Computed values

a learned potential, harmonic, at constant volume, on a structure that the potential relaxed and DFT didn't gives GdScWO6 (P321, No. 150) a harmonic heat capacity at 298 K by a learned potential of 169.2 J/(mol K). PET-OMAD-S (machine-learned potential) predicts that AuGaO2 (P63/mmc) has a lowest optical phonon at the zone centre (negative if imaginary) of 52.19 cm⁻¹, a mean linear thermal expansion coefficient at 300 K of 8.061 10⁻⁶/K, a thermal expansion coefficient across the c axis at 300 K of 9.424 10⁻⁶/K, a thermal expansion coefficient along the c axis at 300 K of 5.337 10⁻⁶/K, a mean Grüneisen parameter at 300 K of 1.397 and a heat capacity at constant pressure at 300 K of 80.88 J/(mol K). GGA-PBEsol gives BaAgSb (P63/mmc, No. 194) an entropy at 298.15 K of 142.89 J/(mol K). GGA-PBEsol gives LiScAl6 (Fm-3m) a mean linear thermal expansion coefficient at 300 K of 14.93 10⁻⁶/K, a mean Grüneisen parameter at 300 K of 1.577, a heat capacity at constant pressure at 300 K of 183.68 J/(mol K) and an entropy at 298.15 K of 194.24 J/(mol K). a learned potential, harmonic, on a structure that the potential relaxed and DFT didn't predicts that KSrNbO4 (P4/nmm) has a ratio of the lowest phonon gap's upper edge to its lower (1 if there is no gap) by a learned potential of 1.02, a zero-point energy by a learned potential of 55.2 meV per atom and a vibrational entropy at 298 K by a learned potential of 170.8 J/(mol K). GGA-PBE predicts that c-BN has a mean linear thermal expansion coefficient at 300 K of 1.794 10⁻⁶/K, a mean Grüneisen parameter at 300 K of 0.868, a heat capacity at constant pressure at 300 K of 16.564 J/(mol K) and an entropy at 298.15 K of 6.750 J/(mol K). In the lab, it shows a linear thermal expansion coefficient of 1.15 10⁻⁶/K (300 K, handbook value) and a heat capacity of 16.03 J/(mol K) (c-BN (zincblende), 300 K). In the lab, BN (phase not stated) shows a standard entropy of 14.8 J/(mol K) (298 K). GGA-PBE gives K (Im-3m, No. 229) (pressurized to 4 GPa) a heat capacity at constant pressure at 300 K of 25.26 J/(mol K) and an entropy at 298.15 K of 51.50 J/(mol K). In the lab, K (bcc, Im-3m) at ambient pressure shows a heat capacity of 29.6 J/(mol K) (298 K) and a standard entropy of 64.68 J/(mol K) (298 K). PET-OMAD-S (machine-learned potential) predicts that marcasite-type FeSe2 (Pnnm) has a mean linear thermal expansion coefficient at 300 K of 9.075 10⁻⁶/K, a mean Grüneisen parameter at 300 K of 1.447, a heat capacity at constant pressure at 300 K of 69.03 J/(mol K) and an entropy at 298.15 K of 79.83 J/(mol K). Experimentally, it has a heat capacity of 72.96 J/(mol K) (marcasite, 298.68 K) and a standard entropy of 86.79 J/(mol K) (298.15 K, quoted from a thermodynamic data assessment). r2SCAN, quasi-harmonic to first order, at constant pressure gives MgAl2S4 (I-4, No. 82) a heat capacity at constant pressure at 300 K by r2SCAN of 148.4 J/(mol K). PET-MAD, harmonic (on a structure that the potential relaxed and DFT didn't) predicts that CsInGeTe4 (I222, No. 23) (element: In) has a ratio of the lowest phonon gap's upper edge to its lower (1 if there is no gap) by a learned potential of 1.09, a zero-point energy by a learned potential of 18.8 meV per atom, a vibrational entropy at 298 K by a learned potential of 348.6 J/(mol K), a harmonic heat capacity at 298 K by a learned potential of 169.4 J/(mol K), a mean frequency of In's vibrations by a learned potential of 116 cm⁻¹ and a root-mean-square displacement of In along one axis at 298 K by a learned potential of 0.191 Å. PBEsol, harmonic predicts that BaGaSi (P-6m2, No. 187) (at: A) has a ratio of the lowest phonon gap's upper edge to its lower (1 if there is no gap) by PBEsol of 1.48, a zero-point energy by PBEsol of 28.1 meV per atom, a vibrational entropy at 298 K by PBEsol of 117.6 J/(mol K) and a lowest phonon at A (negative if imaginary) by PBEsol of 23 cm⁻¹. GGA-PBEsol predicts that BeH2 (P3121, No. 152) (remark: doubtful) has a mean linear thermal expansion coefficient at 300 K of 13.55 10⁻⁶/K, a thermal expansion coefficient across the c axis at 300 K of 19.77 10⁻⁶/K, a thermal expansion coefficient along the c axis at 300 K of 1.122 10⁻⁶/K, a mean Grüneisen parameter at 300 K of 0.510, a heat capacity at constant pressure at 300 K of 31.86 J/(mol K) and an entropy at 298.15 K of 24.042 J/(mol K). In the lab, BeH2 (phase not stated) shows a standard entropy of 4.2 cal/(mol K) (298 K).